mBEEF run on MgLa2Y (space group I-4m2, no. 119) finished: volume = 31.9 Å³ per atom
PBEsol run on PdAuSn (space group I4mm, no. 107) finished: volume = 17.8 Å³ per atom
r2SCAN+rVV10 run on wurtzite magnesium selenide (space group P6_3mc, no. 186) finished: volume = 26.0 Å³ per atom
r2SCAN run on lithium titanyl arsenate (space group Pnma, no. 62) finished: volume = 11.5 Å³ per atom
r2SCAN run on RbBaZnF6 (space group Imma, no. 74) finished: volume = 18.1 Å³ per atom
r2SCAN+rVV10 run on Y2Ni5Si2 (space group P4/mmm, no. 123) finished: volume = 14.4 Å³ per atom
HSE06 run on BaGa2GeS6 (space group P1) finished: volume = 23.9 Å³ per atom
LDA run on YPdZn2Al (space group Imm2, no. 44) finished: volume = 17.2 Å³ per atom
r2SCAN run on RbKTa2O6 (space group R3m, no. 160) finished: volume = 13.0 Å³ per atom
r2SCAN+U run on LiFeV(PO4)2(OH)2 (space group P1, no. 1) finished: volume = 10.3 Å³ per atom
r2SCAN run on BaLaScZrO6 (space group Pmc2_1, no. 26) finished: volume = 14.1 Å³ per atom
r2SCAN run on Zr6Pd5Zn (space group P-1, no. 2) finished: volume = 18.7 Å³ per atom
PBEsol run on HfRh6Au2 (space group Immm, no. 71) finished: volume = 15.0 Å³ per atom
r2SCAN run on Ta5WN6 (space group P-6, no. 174) finished: volume = 11.3 Å³ per atom
GFN1-xTB (tight binding) run on Pb4SSe2Te (space group C2/m, no. 12), -1.5% isotropic strain within the (001) plane finished: volume = 25.7 Å³ per atom
r2SCAN+rVV10 run on Ba12GaSi3S20 (space group Pm, no. 6) finished: volume = 26.9 Å³ per atom
r2SCAN run on Ti2FeNi9 (space group P4/mmm, no. 123) finished: volume = 11.2 Å³ per atom
TM run on InAuZrCl6 (space group P3m1) finished: volume = 30.4 Å³ per atom
r2SCAN run on Li3PdCu3 (space group P6_3/m, no. 176) finished: volume = 12.6 Å³ per atom
vdW-DF-cx run on Pb2VO2(SeO3)2Cl (space group P2_1, no. 4) finished: volume = 15.5 Å³ per atom [expt.: volume = 15.75 Å³/atom (293 K, diffraction)]
r2SCAN run on Pd3ZnO6 (space group Cmmm, no. 65) finished: volume = 11.0 Å³ per atom
r2SCAN+rVV10 run on Pt3NiGe4 (space group Pm) finished: volume = 15.5 Å³ per atom
r2SCAN+rVV10 run on CdAl2Te3Se (space group P1, no. 1) finished: volume = 30.6 Å³ per atom
r2SCAN run on nickel digermanide (space group Fm-3m, no. 225) finished: volume = 15.3 Å³ per atom
r2SCAN0 run on Ti5Ge3 (space group P6_3/mcm, no. 193) finished: volume = 15.8 Å³ per atom [expt.: volume = 16.06 Å³/atom (diffraction)]
r2SCAN run on Na2Cu2ZrS4 (space group C2/m, no. 12) finished: volume = 18.5 Å³ per atom
r2SCAN run on Sr3OsN3 (space group Cmcm, no. 63) finished: volume = 18.4 Å³ per atom
r2SCAN run on YbIr3B2 (space group P6/mmm, no. 191) finished: volume = 13.2 Å³ per atom
PBEsol run on K2LiScBr6 (space group I4/m, no. 87) finished: volume = 28.6 Å³ per atom
LDA run on Li2InBr3 (space group P-4m2, no. 115), at 4 gigapascals finished: volume = 22.1 Å³ per atom
LDA run on SnGe5 (space group Cm, no. 8), at 1 gigapascals finished: volume = 23.2 Å³ per atom
r2SCAN run on Ni3Si0.5Ge0.5 (space group Pm-3m, no. 221), random-alloy phase finished: volume = 10.7 Å³ per atom